DFT results

## hexagonal potassium zinc antimonide (KZnSb) [No. 194], temperature: 300
self-consistent phonons (a learned potential corrected by r²SCAN, on DFT's structure as the potential relaxed it when warm) results
lowest static phonon frequency in the supercell at 300 K (SCPH, r2SCAN-corrected potential): 25 cm-1
static-limit frequency of the lowest-lying mode that doubles the unit cell, from SCPH at 300 K with a machine-learned potential corrected to the r2SCAN level: 25 cm-1
static frequency of the lowest Γ-point optical phonon at 300 K from SCPH with an r2SCAN-corrected potential: 37 cm-1
vibrational anharmonicity σ at 300 K calculated by SCPH with an r2SCAN-corrected machine-learning force field: 0.24
V(300 K) from SCPH with an ML potential corrected to r²SCAN: 31.84 Å³/atom
SCPH phonon free energy at 300 K using a machine-learned potential corrected to r2SCAN: -54.0 meV/atom
expt.: volume 31.24 Å³/atom (diffraction)

## HgTh2N2Se2 [P42/nmc], temperature: 300
self-consistent phonons (a learned potential corrected by r²SCAN, on DFT's structure as the potential relaxed it when warm) results
lowest static phonon frequency in the supercell at 300 K (SCPH, r2SCAN-corrected potential): 11 cm-1
static-limit frequency of the lowest-lying mode that doubles the unit cell, from SCPH at 300 K with a machine-learned potential corrected to the r2SCAN level: 11 cm-1
static frequency of the lowest Γ-point optical phonon at 300 K from SCPH with an r2SCAN-corrected potential: 18 cm-1
SCPH static frequency of the lowest Γ-point optical mode (if polar) at 300 K with an r2SCAN-corrected MLIP: 18 cm-1
vibrational anharmonicity σ at 300 K calculated by SCPH with an r2SCAN-corrected machine-learning force field: 0.23
V(300 K) from SCPH with an ML potential corrected to r²SCAN: 22.46 Å³/atom

## cubic antiperovskite Ca3PbO, temperature: 300
self-consistent phonons (a learned potential corrected by r²SCAN, on DFT's structure as the potential relaxed it when warm) results
lowest static phonon frequency in the supercell at 300 K (SCPH, r2SCAN-corrected potential): 48 cm-1
static-limit frequency of the lowest-lying mode that doubles the unit cell, from SCPH at 300 K with a machine-learned potential corrected to the r2SCAN level: 66 cm-1
static frequency of the lowest Γ-point optical phonon at 300 K from SCPH with an r2SCAN-corrected potential: 106 cm-1
SCPH static frequency of the lowest Γ-point optical mode (if polar) at 300 K with an r2SCAN-corrected MLIP: 106 cm-1
vibrational anharmonicity σ at 300 K calculated by SCPH with an r2SCAN-corrected machine-learning force field: 0.20
V(300 K) from SCPH with an ML potential corrected to r²SCAN: 22.99 Å³/atom
expt.: volume 22.77 Å³/atom (diffraction)

## rhombohedral scandium telluride (Sc2Te3) [No. 167], temperature: 300
self-consistent phonons (a learned potential corrected by r²SCAN, on DFT's structure as the potential relaxed it when warm) results
lowest static phonon frequency in the supercell at 300 K (SCPH, r2SCAN-corrected potential): 27 cm-1
static-limit frequency of the lowest-lying mode that doubles the unit cell, from SCPH at 300 K with a machine-learned potential corrected to the r2SCAN level: 37 cm-1
static frequency of the lowest Γ-point optical phonon at 300 K from SCPH with an r2SCAN-corrected potential: 59 cm-1
vibrational anharmonicity σ at 300 K calculated by SCPH with an r2SCAN-corrected machine-learning force field: 0.23
V(300 K) from SCPH with an ML potential corrected to r²SCAN: 30.82 Å³/atom
SCPH phonon free energy at 300 K using a machine-learned potential corrected to r2SCAN: -44.8 meV/atom
expt.: Sc2Te3 (Fddd): volume 29.41 Å³/atom (298 K, diffraction)

## trigonal CaAlGeH [No. 156], temperature: 300
self-consistent phonons (a learned potential corrected by r²SCAN, on DFT's structure as the potential relaxed it when warm) results
lowest static phonon frequency in the supercell at 300 K (SCPH, r2SCAN-corrected potential): 52 cm-1
static-limit frequency of the lowest-lying mode that doubles the unit cell, from SCPH at 300 K with a machine-learned potential corrected to the r2SCAN level: 78 cm-1
static frequency of the lowest Γ-point optical phonon at 300 K from SCPH with an r2SCAN-corrected potential: 134 cm-1
SCPH static frequency of the lowest Γ-point optical mode (if polar) at 300 K with an r2SCAN-corrected MLIP: 134 cm-1
vibrational anharmonicity σ at 300 K calculated by SCPH with an r2SCAN-corrected machine-learning force field: 0.31
SCPH phonon free energy at 300 K using a machine-learned potential corrected to r2SCAN: 35.8 meV/atom